Computed values

intermetallic YAgIn (Pnma, No. 62)
functional: r2SCAN
CIELAB lightness L*: 72
CIE a*: 4
b* value: 5
C* (CIELAB color): 6

bismuth nickel cobalt oxide (Bi2NiCoO6) (P21/c, No. 14)
functional: r2SCAN+U
d ln μ/d ln V of the magnetic moment μ: 1.76
incompressibility K: 171 GPa

rubidium sodium silver antimonide (RbNa3Ag2Sb2) (Pm, No. 6)
functional: r2SCAN+rVV10
n(Sb 5p) per atom summed over filled states: 4.5
occupied Sb 5p band centre relative to the VBM: -1.16 eV

bismuth gallium oxide (Bi3Ga5O12) (Ia-3d, No. 230), v(Ga), site 24d at 0.38 0 0.25, in the growth that favours it most
functional: r2SCAN with HSE06 band edges
formation energy (EF = Eg/2): -0.35 eV

barium hafnium zirconium nitride (Ba2HfZrN4) (P4mm, No. 99)
functional: r2SCAN
computed direct band gap: 1.57 eV
computed band gap with SOC: 1.50 eV

thallium indium chloride (TlInCl6) (C2, No. 5), -1.2% biaxial strain in the (001) plane
functional: PET-OMat-S+D3(BJ) (machine-learned potential)
V/N: 27 Å³/atom

K2Ag2NpTe4 (C2/m)
functional: r2SCAN+rVV10
average Bader charge of K: 0.80 e
average Bader charge of Ag: 0.08 e
average Bader charge of Np: 1.70 e
average Bader charge of Te: -0.86 e

Bi(0001) on BaWO4(001) (scheelite structure)
functional: r2SCAN+rVV10
remark: this method failed a lab check: a work of adhesion's change between two substrates
work of separation: 0.28 J/m²
adhesion energy Wad (capped at twice the metal's surface energy): 0.28 J/m²
Young's contact angle: 96 deg

magnesium tin nitride (MgSnN2) (I-42d, No. 122)
functional: PBEsol
computed largest spacing between adjacent energy levels near the Fermi level: 1.030 eV
computed energy gap between occupied and unoccupied states: 1.030 eV
experiment: MgSnN2 (alloy, Fm-3m): band gap 2.3 eV

barium calcium indium arsenide (Ba2CaIn2As4) (C2/m, No. 12)
functional: r2SCAN+SOC
remark: The undoped crystal's own electrons and holes change the coefficient by 10 μV/K or more up to 10¹⁹ per cm³ at 600 K and up to 10¹⁹ at 900 K, and the second set's often at heavier doping and lower temperature too. Those values, of which some even have their sign reversed, hang on the gap, and on giving electrons and holes the same relaxation time. r2SCAN usually makes a gap too narrow. HSE06 gives these bands a gap of 0.76 eV
Seebeck coefficient S of the undoped material at room temperature along the principal axis of lowest conductivity: -218 μV/K
Seebeck coefficient S of the undoped material at 600 K along the principal axis of lowest conductivity: -182 μV/K
Seebeck coefficient S of the undoped material at 900 K along the principal axis of lowest conductivity: -160 μV/K

yttrium magnesium phosphide (Y2MgP) (R-3m, No. 166)
functional: r2SCAN+rVV10
CIELAB lightness L*: 70
CIE a*: -5
b* value: -7
C* (CIELAB color): 9

LuTiO3Cl (C2/m, No. 12)
functional: r2SCAN
E_above_hull: 0.0 meV/atom
cohesive energy: 6.51 eV per atom
crystal density: 5.88 g/cm3

intermetallic Hf6Os7Al16 (Fm-3m, No. 225)
functional: r2SCAN
asymmetry parameter of the electric field gradient at Hf: 0.00

L10 FePd (P4/mmm), (201) surface
functional: r2SCAN
surface energy γ: 1.9 J/m²

rubidium antimonide (RbSb) (P212121, No. 19)
functional: HSE06
ΔHf: -0.5 eV per atom
experiment: formation enthalpy -100 kJ/mol (298.15 K, National Bureau of Standards selected value)

orthorhombic calcium tin oxide, at 300 K
functional: r2SCAN
a-axis lattice thermal conductivity: 6.5 W/(m·K)
LTC along the b-axis: 6.9 W/(m·K)
lattice thermal conductivity along the c axis: 6.8 W/(m·K)
experiment: thermal conductivity 0.03 W/(cm K) (337.4 K, specimen density 5.08 g/cm3, 0.57% water absorption, second run), thermal conductivity 0.0333 W/(cm K) (338.6 K, specimen density 5.08 g/cm3, 0.57% water absorption)

intermetallic Ti2Pt2In (P42/mnm, No. 136)
functional: r2SCAN
shear elastic modulus: 54.7 GPa
tensile modulus: 148 GPa
Poisson coefficient: 0.36
crystal density: 11.7 g/cm3
incompressibility K: 172 GPa
universal anisotropy: 0.12

C16H16Au2Cl4CuN10 (C2/m, No. 12)
functional: r2SCAN+rVV10
hole effective mass along the b axis: 5.9 m0

strontium diiodide (SrI2) (R-3m, No. 166)
functional: PET-OMat-S+D3(BJ) (machine-learned potential)
stiffness matrix element C44: 5.79 GPa
ν (Hill average): 0.278

zirconium tantalum nitride (ZrTaN3) (Pnma, No. 62)
functional: HSE06
computed Eg: 0.5 eV

zinc-blende Sn0.5Ge0.5
functional: r2SCAN
Sn 5s partial density of states at the Fermi level per eV per Sn atom: 0.00
Sn 5p partial density of states at the Fermi level per eV per Sn atom: 0.002
Ge 4s partial density of states at the Fermi level per eV per Ge atom: 0.00
Ge 4p partial density of states at the Fermi level per eV per Ge atom: 0.004

intermetallic ScCuAuAl (F-43m, No. 216)
functional: r2SCAN
bulk modulus B: 125 GPa

Ca2PbCoCl8 (P2/m)
functional: r2SCAN+U+rVV10 shifted to the HSE06 gap
static refractive index n(0): 1.82
high-frequency dielectric constant ε∞: 3.31
index of refraction n for 589 nm light: 1.86
long-wavelength birefringence: 0.067
birefringence value (Δn) at λ = 589 nm: 0.074
Abbe number: 32

NaPuCl4 (P4/mmm)
functional: r2SCAN+rVV10 shifted to the HSE06 gap
static refractive index n(0): 1.76
high-frequency dielectric constant ε∞: 3.09
index of refraction n for 589 nm light: 1.78
long-wavelength birefringence: 0.022
birefringence value (Δn) at λ = 589 nm: 0.027
Abbe number: 40

zirconium tungsten nitride (Zr3WN4) (Pm-3m, No. 221)
functional: r2SCAN
ΔHf: -1.4 eV per atom

intermetallic MnNiGa2 (P4/mmm, No. 123)
functional: r2SCAN
Mn local moment: 3.29 μ_B
Ni local moment: -0.09 μ_B
Ga local moment: -0.06 μ_B

C-type yttrium(III) oxide, Ge(Y), site 8a at 0 0 0
functional: r2SCAN with HSE06 band edges
zero-phonon transition energy for hole capture by the q = -1 defect: 3.11 eV
reorganization energy for hole capture by the q = -1 defect: 1.27 eV
mean phonon energy Eph for capture of a hole by the -1 charge state: 50 meV
lower bound on the HR factor for hole capture at charge -1: 25.4
classical nonradiative hole-trapping barrier (defect charge -1 before capture): 0.67 eV
PL band maximum ħω_max for radiative capture of a VBM hole in charge state -1: 1.85 eV

Al2B12H12 (Fm-3, No. 202)
functional: r2SCAN
asymmetry parameter of the electric field gradient at H: 0.04
absolute value of eQV_zz/h at the hydrogen nucleus: 0.134 MHz
frequency of the uppermost H NQR line: 0.102 MHz

intermetallic MoIr3Co2 (P-6m2, No. 187), on the lattice of MoCu3Co2
functional: PBEsol+DMFT
maximum long-time d-shell magnetic moment in the paramagnetic phase: 0.585 μ_B
largest instantaneous d-shell magnetic moment: 1.721 μ_B
quasiparticle mass enhancement: 1.605

nickel scandium tantalum oxide (Ni2ScTaO6) (R3, No. 146), at 300 K
functional: r2SCAN+U
phonon frequency at which cumulative κ_lat reaches 50% of the total: 61 cm-1
phonon frequency at which cumulative κ_lat reaches 90% of the total: 120 cm-1

yttrium disulfide (YS2) (C2/m, No. 12), electron carriers
functional: r2SCAN+SOC
Seebeck coefficient (1e+18 cm⁻³ doping, 900 K): -637 μV/K
Seebeck coefficient (1e+19 cm⁻³ doping, 900 K): -440 μV/K
Seebeck coefficient (1e+20 cm⁻³ doping, 900 K): -262 μV/K
Seebeck coefficient (1e+21 cm⁻³ doping, 900 K): -146 μV/K

SrCaHf2Ta4O12 (Pmm2, No. 25)
functional: r2SCANh
V/N: 12 Å³/atom